## AgCuGa<sub>2</sub>Se<sub>4</sub> (space group I-4, tetragonal), Si incorporated on the Ga sublattice, site 2b at 0 0 0.5
r2SCAN with HSE06 band edges results
(+/0) defect level above the top of the valence band: 1.30 eV
donor ionization energy (+/0): 0.01 eV

## KTaO<sub>3</sub>/SrSn<sub>x</sub>Ti<sub>1−x</sub>O<sub>3</sub> (x = 0.75) heterojunction, pseudomorphic on KTaO<sub>3</sub>(001)
a dielectric-dependent hybrid with spin–orbit coupling results
valence band discontinuity ΔE<sub>v</sub> (positive if higher in KTaO<sub>3</sub>): 0.161 eV
calculated E<sub>g</sub>(KTaO<sub>3</sub>): 3.775 eV
calculated E<sub>g</sub>(SrSn<sub>0.75</sub>Ti<sub>0.25</sub>O<sub>3</sub>): 5.242 eV

## Ta<sub>5</sub>Os (space group Cmmm, orthorhombic)
MACE-MPA-0 (machine-learned potential) results
Voigt–Reuss–Hill shear modulus: 82.76 GPa
E<sub>VRH</sub>: 224.9 GPa
Poisson's ratio (Voigt–Reuss–Hill average): 0.359
v<sub>L</sub> (polycrystal): 4.642 km/s
transverse elastic wave velocity in the polycrystal: 2.178 km/s
Θ<sub>D</sub> (elastic): 281.8 K

## Ti<sub>2</sub>Zn<sub>2</sub>Al<sub>7</sub> (space group C2/m, monoclinic)
r2SCAN meta-GGA results
Ti 3d electron count per atom (filled states): 3.2
centre of gravity of the occupied Ti 3d states with respect to the Fermi energy: -1.52 eV
Zn 3d electron count per atom (filled states): 9.9
centre of gravity of the occupied Zn 3d states with respect to the Fermi energy: -7.87 eV
Al 3p electron count per atom (filled states): 2.3
centre of gravity of the occupied Al 3p states with respect to the Fermi energy: -3.65 eV

## Pd<sub>8</sub>SbAs<sub>2</sub> (space group C2/m, monoclinic)
r2SCAN meta-GGA results
absolute value of eQV_zz/h at the arsenic nucleus: 32.0 MHz
highest ν<sub>NQR</sub>(As): 16.6 MHz

## CeRhAsN (space group P4/nmm)
r2SCAN meta-GGA results
E<sub>form</sub>: -1.27 eV/atom

## Cs<sub>2</sub>Li<sub>2</sub>PuO<sub>6</sub> (space group R-3m, rhombohedral)
r2SCAN meta-GGA results
splitting of the top two valence bands: 0.01 eV

## SrZnF<sub>6</sub> (space group P-1, triclinic)
r2SCAN meta-GGA results
G: 20.8 GPa
E-modulus: 51.9 GPa
lateral contraction ratio ν: 0.25
density: 4.24 g/cm³
incompressibility K: 32.0 GPa
universal anisotropy index A^U: 2.2

## LiYW<sub>2</sub>O<sub>8</sub> (space group P2/c, monoclinic)
r2SCAN meta-GGA results
rms vibrational amplitude of lithium along a single axis at T = 0 K: 0.096 angstrom
rms vibrational amplitude of yttrium along a single axis at T = 0 K: 0.039 angstrom
rms vibrational amplitude of tungsten along a single axis at T = 0 K: 0.030 angstrom
rms vibrational amplitude of oxygen along a single axis at T = 0 K: 0.058 angstrom

## InGaS<sub>3</sub> (space group P6<sub>1</sub>, hexagonal)
WC results
electron effective mass m*: 0.22 m0

## Sc<sub>3</sub>Cu<sub>2</sub>Ag (space group P4/mmm, tetragonal)
r2SCAN meta-GGA results
small-sphere absorption in water over the 400–700 nm range: 27 μm²/μm³
small-sphere absorption in water over the 700–1350 nm range: 8.9 μm²/μm³

## LaGe<sub>5</sub> (space group Immm, orthorhombic)
r2SCAN meta-GGA results
hyperbolic bandwidth: 0.00 eV
average interband dielectric loss factor ε″ over the 800–2500 nm band: 41

## Y3Co2Ga9 (space group Immm)
r2SCAN meta-GGA results
stiffness matrix element C<sub>11</sub>: 195 GPa
stiffness matrix element C<sub>12</sub>: 70.7 GPa
stiffness matrix element C<sub>13</sub>: 49.6 GPa
stiffness matrix element C<sub>22</sub>: 151 GPa
stiffness matrix element C<sub>23</sub>: 52.9 GPa
stiffness matrix element C<sub>33</sub>: 176 GPa

## BaHgS<sub>2</sub> (space group Pmc2<sub>1</sub>, orthorhombic), hole carriers
r2SCAN with spin–orbit coupling results
Seebeck coefficient at 300 K and a carrier concentration of 1e+18 cm⁻³: 608 uV/K
Seebeck coefficient at 300 K and a carrier concentration of 1e+19 cm⁻³: 411 uV/K
Seebeck coefficient at 300 K and a carrier concentration of 1e+20 cm⁻³: 226 uV/K
Seebeck coefficient at 300 K and a carrier concentration of 1e+21 cm⁻³: 67 uV/K

## α-Ba<sub>2</sub>P<sub>2</sub>O<sub>7</sub>
r2SCAN meta-GGA results
electron effective mass m*: 0.58 m0

## Al<sub>5</sub>PAs<sub>4</sub> (space group I-4m2, tetragonal)
GGA-PBEsol results
bulk modulus K: 75 GPa

## Nb5Ga13 (space group Cmmm)
r2SCAN meta-GGA results
N(E<sub>F</sub>): 0.29 per eV per atom

## Tl<sub>2</sub>BaTa<sub>2</sub>O<sub>7</sub> (space group I4/mmm, tetragonal)
r2SCAN meta-GGA results
E<sub>form</sub>: -2.64 eV/atom

## KCu<sub>3</sub>Se<sub>2</sub> (space group P-3m1, trigonal)
GGA-PBEsol results
orientationally averaged electronic relative permittivity ε<sub>r</sub>,∞: 6.447
mean κ<sub>lat</sub> (T = 300 K): 0.891 W/(m·K)
lattice thermal conductivity perpendicular to the c axis at 300 K: 1.050 W/(m·K)
c-axis lattice thermal conductivity at 300 K: 0.573 W/(m·K)
average lattice thermal conductivity of the isotopically pure crystal at 300 K: 0.894 W/(m·K)
directionally averaged long-wavelength refractive index: 2.539

## Ca<sub>4</sub>LaO(BO<sub>3</sub>)<sub>3</sub> (space group Cm, monoclinic), O interstitial
HSE06 hybrid DFT results
(+/0) defect level above the top of the valence band: 0.31 eV
donor ionization energy (+/0): 5.75 eV
(0/2-) defect level above the top of the valence band: 2.47 eV
(0/2-) defect level below the bottom of the conduction band: 3.59 eV

## RbBiF<sub>6</sub> (space group R-3, rhombohedral), hole carriers
r2SCAN with spin–orbit coupling results
remark: The holes are so heavy that they may hop rather than move in bands, which the calculation assumes
max. power factor/τ (T = 300 K): 9.8 ×10¹⁰ W/(m K² s)
max. power factor/τ (T = 600 K): 10 ×10¹⁰ W/(m K² s)
max. power factor/τ (T = 900 K): 9.5 ×10¹⁰ W/(m K² s)

## LaNi2Al3 (space group P6/mmm)
GGA-PBEsol results
DOS within ~0.2 eV of E<sub>F</sub>: 0.662 states/eV per atom
Voigt–Reuss–Hill shear modulus: 63.25 GPa
E<sub>VRH</sub>: 159.6 GPa
C<sub>11</sub>: 184.4 GPa
C<sub>12</sub>: 62.14 GPa
C<sub>13</sub>: 79.79 GPa

## SrSnB<sub>2</sub>S<sub>6</sub> (space group R-3, rhombohedral)
r2SCAN meta-GGA results
stiffness matrix element C<sub>11</sub>: 102 GPa
stiffness matrix element C<sub>12</sub>: 37.8 GPa
stiffness matrix element C<sub>13</sub>: 36.5 GPa
stiffness matrix element C<sub>33</sub>: 56.7 GPa
stiffness matrix element C<sub>44</sub>: 18.2 GPa
stiffness matrix element C<sub>14</sub>: 4.8 GPa

## C<sub>3</sub>H<sub>12</sub>Ga<sub>2</sub>N<sub>2</sub>Se<sub>7</sub> (space group P2<sub>1</sub>, monoclinic)
r2SCAN+rVV10 results
cell volume per atom: 14.4 Å3/atom
experiment: volume 14.55 Å³/atom (293 K, diffraction)

## RhPt<sub>7</sub>B<sub>3</sub> (space group Cm, monoclinic)
r2SCAN meta-GGA results
bare conduction-electron plasma energy E<sub>p</sub>: 5.11 eV
minimum Drude plasma frequency over polarization directions: 4.48 eV
lowest plasmon energy: 22.79 eV
−ε<sub>1</sub>/ε<sub>2</sub> at 633 nm: 0.28
total solar absorptance of an opaque surface: 35 %
light transmittance τ<sub>v</sub> of a 10 nm layer: 25 %

## La2Fe2Co15 (space group R-3m)
r2SCAN meta-GGA results
cell volume per atom: 13.3 Å3/atom

## Y<sub>2</sub>RhPt<sub>3</sub>Al<sub>4</sub> (space group P-4m2, tetragonal)
r2SCAN meta-GGA results
E<sub>form</sub>: -1.18 eV/atom

## LiTl<sub>3</sub>S<sub>2</sub> (space group C2/m, monoclinic)
r2SCAN with spin–orbit coupling results
valence-band spin splitting Δ<sub>v</sub>: 0.00 meV
valence-band spin-splitting constant: 0.00 eV Å
conduction-electron spin splitting: 0.00 meV
conduction band spin splitting parameter α<sub>c</sub>: 0.00 eV Å

## AgCo3Pd2Se8 (space group R3m)
r2SCAN meta-GGA results
N(E<sub>F</sub>): 0.46 per eV per atom

## MgCdSeS (11-20) surface (space group R3m, rhombohedral), MgCdSeS termination above MgCdSeS, from the bulk band edges
r2SCAN+rVV10 results
surface ionization potential (IP): 5.92 eV

## silicon phosphorus yttrium oxide glass (P/(Si+P+Y) = 0.18, Y/(Si+P+Y) = 0.11)
r2SCAN+rVV10 results
remark: a learned potential made the glass
Cahill minimum lattice thermal conductivity at 300 K: 0.96 W/(m·K)
Cahill-Pohl minimum thermal conductivity at high temperature: 1.1 W/(m·K)
v<sub>L</sub>: 5.25 km/s
transverse sound velocity: 3.08 km/s

## scheelite-type CaMoO<sub>4</sub>, +4.5% shear strain between [110] and [001]
HSE06 hybrid DFT results
mean distance to the closest neighbouring atom: 1.872 angstrom
minimum distance from Mo to its nearest neighbors: 1.761 angstrom
distance from Mo to its farthest first-shell neighbor: 1.769 angstrom